First-principles data

- tetragonal SrYZn (space group I4/mmm): HSE06 density of states within about 0.2 eV of the Fermi level 1.135 states/eV per atom
- tetragonal YCo2Ge2 (space group I4/mmm): PBEsol density of states within about 0.2 eV of the Fermi level 0.623 states/eV per atom
- monoclinic Hf2Ti4PtSb (space group Pm): PBEsol density of states within about 0.2 eV of the Fermi level 0.915 states/eV per atom
- monoclinic Pd5AuIn6 (001) (space group P2/m), 7.0 Å film: HSE06 (remark: doubtful) density of states within about 0.2 eV of the Fermi level 0.405 states/eV per atom
- stannite Cu2MnSnS4 (space group I-42m), +1% uniaxial strain along [001]: PBEsol density of states within about 0.2 eV of the Fermi level 0.153 states/eV per atom, spin polarisation near the Fermi level 27.03 %, largest spin moment on one atom 3.994 μB, energy relative to the unstrained cell 0.239 meV/atom, uniaxial stress, positive in tension 0.453 GPa; vs experiment: Cu2MnSnS4 (I-42m): ordered moment = 4.28 μB (for Mn, at 2 K, by neutron diffraction, on a single crystal)
- Sc2Y2GaSb5 (space group R-3m): LDA density of states within about 0.2 eV of the Fermi level 0.542 states/eV per atom
- tetragonal InAlAsSb (space group P4/mmm), on the lattice of InGaAsSb: LDA density of states within about 0.2 eV of the Fermi level 0.545 states/eV per atom, mean Fermi velocity 7.383 10⁵ m/s